Computed values

* Nd3FeO6 (space group Cmc21): r²SCAN+U (remark: 4f levels left out) calculated direct band gap 3.56 eV
* CaO4SrTi (space group Ama2): DFT-HSE06 calculated direct band gap 5.87 eV
* HgRbScSe3 (space group Cmcm): DFT-r2SCAN calculated direct band gap 1.68 eV
* Cs2AgNbSe4 (space group Fddd): DFT-HSE06 calculated direct band gap 2.49 eV
* Sr2MnFeO5 (space group Ima2): r²SCAN+U calculated direct band gap 1.48 eV
* BaIn2P2 (space group P21/m): DFT-HSE06 calculated direct band gap 0.95 eV
* chalcopyrite lithium gallium ditelluride: DFT-HSE06 calculated direct band gap 2.64 eV [experimental value: band gap 2.41 eV (chalcopyrite, single crystal, 298 K)]
* AgInSiTe4 (space group I-4): DFT-HSE06 calculated direct band gap 1.86 eV
* pyrochlore scandium digermanate: DFT-HSE06 calculated direct band gap 5.71 eV
* NiAs2O6 (space group P-31m): r²SCAN+U calculated direct band gap 3.76 eV
* Cl3H4N (space group Pnma): DFT-HSE06 calculated direct band gap 4.13 eV
* AlSeF (space group P-6m2): DFT-HSE06 calculated direct band gap 1.92 eV
* Rb2KLuF6 (space group P21/c): DFT-HSE06 calculated direct band gap 8.38 eV
* B2F7Ga (space group C2): DFT-HSE06 calculated direct band gap 6.52 eV
* protactinium(V) fluoride (space group R32): DFT-r2SCAN calculated direct band gap 4.69 eV
* tetradymite Bi2STe2: DFT-HSE06 calculated direct band gap 1.00 eV [experimental value: band gap 0.22 eV (polycrystal, from the Seebeck coefficient against temperature)]
* Ba3CaMoO7 (space group P21): DFT-HSE06 calculated direct band gap 3.44 eV
* iron difluoride (space group C2/m): r²SCAN+U+rVV10 calculated direct band gap 2.98 eV
* NaSe2Y (space group R-3m): r²SCAN+rVV10 calculated direct band gap 3.19 eV
* potassium pentavanadate (space group P31m): DFT-HSE06 calculated direct band gap 3.61 eV
* RbNa2ScF6 (space group R3c): DFT-HSE06 calculated direct band gap 8.89 eV
* SrLu2O4 (space group P2/m): DFT-HSE06 calculated direct band gap 4.50 eV
* Br3CuRb (space group Pbcn): r²SCAN+rVV10 calculated direct band gap 0.69 eV
* Pb3Sb2Te6 (space group P2/m): DFT-HSE06 calculated direct band gap 0.71 eV
* HfS4Tl4 (space group I-4): DFT-PBE calculated direct band gap 2.45 eV
* InNa3P2 (space group I-42d): DFT-HSE06 calculated direct band gap 1.51 eV [experimental value: InNa3P2 (P21/c): band gap 1.37 eV (powder, UV-Vis reflectance)]
* NaLi2BeAlS4 (space group Pc): r²SCANh calculated direct band gap 3.99 eV, mass per unit volume 2.06 g/cc, formation energy with respect to competing phases 141 meV/atom
* AuCa3Na2Sb3 (space group Amm2): DFT-HSE06 calculated direct band gap 1.00 eV, mass per unit volume 4.93 g/cc
* HgK2O2 (space group I4/mmm): DFT-HSE06 calculated direct band gap 3.75 eV, mass per unit volume 4.74 g/cc, formation energy with respect to competing phases -228 meV/atom
* Cu2Se5Sr2Th (space group C2/m): DFT-HSE06 calculated direct band gap 1.47 eV
* IInLi2O6 (space group R3): DFT-PBE calculated direct band gap 2.31 eV
* GdFeO3-type NaO3Pa: DFT-HSE06 calculated direct band gap 5.08 eV